First-principles data

* C6H7NO3 [P21/m]: r2SCAN+rVV10 bulk over shear modulus 2.09, longitudinal sound speed 4.04 km/s, transverse sound speed 2.18 km/s, mean sound speed 2.44 km/s, Debye temperature 350 K, minimum lattice thermal conductivity 1.1 W/(m K)
* CsKTi2Br8 [P-1]: r2SCAN+U+rVV10 shifted to the HSE06 gap refractive index at long wavelengths 1.77, electronic permittivity 3.13, refractive index at 589 nm 1.82, birefringence at long wavelengths 0.005, birefringence at 589 nm 0.016, onset of direct absorption at 1 per μm 2.57 eV
* PbNa2Cl6 [R-3]: r2SCAN+rVV10 volume 26.0 Å³/atom
* Cu7Ge(401) slab [P21/m]: r²SCAN work function 4.78 eV
* Al2ZnO4 spinel [Fd-3m]: rVV10 calculated least direct gap 3.70 eV
* Tl4CrPu3S8 [R-3m]: r2SCAN+rVV10 nearest neighbours (Cr–S) 2.54 Å, nearest neighbours (Pu–S) 2.75 Å, nearest neighbours (Tl–S) 3.16 Å
* h-BN [P63/mmc], Mg on B's site next to a vacancy of B: HSE06 (remark: Mg_B–v_B(-4) may not be converged; Mg_B–v_B can rearrange into a lower defect; v_B(-3) may not be converged; v_B can rearrange into a lower defect) binding energy (positive if they attract) (Fermi level at the conduction band's bottom) 0.24 eV
* Mo2Ta2O11 [R-3m]: r2SCAN+rVV10 and r2SCAN strongest Raman line 766 cm-1, strongest Raman line percent of area 31, strongest Raman line efficiency 630 ×10⁻⁹ per cm per sr, total Raman efficiency 2000 ×10⁻⁹ per cm per sr, mean electronic permittivity 4.20
* Rb2Sb2Se3S [P1], point defect Sn_{Sb}, 1a position (0.73, 0.26, 0.47), optimal growth conditions for forming this defect: r2SCAN+rVV10 with HSE06 band edges formation energy with Fermi level at valence band top (charge +1) -0.24 eV, formation energy with Fermi level at valence band top (charge 0) 0.39 eV, formation energy with Fermi level at valence band top (charge -1) 1.43 eV
* SnPtCuSc [F-43m]: PBEsol density of states within about 0.2 eV of the Fermi level 0.361 states/eV per atom, mean Fermi velocity 5.133 10⁵ m/s, shear modulus (Hill average) 27.45 GPa, Young's modulus (Hill average) 77.29 GPa, Drude plasma energy (mean over directions) 3.928 eV, resistivity times mean free path, ρλ (mean over directions) 17.19 10⁻¹⁶ Ω m²
* Ti2ThO6 [C2/c]: HSE06 volume 12.1 Å³/atom; vs measured: volume 12.07 Å³/atom (diffraction)
* W3Gd2Ba6O18 [R-3]: r²SCAN volume 15.1 Å³/atom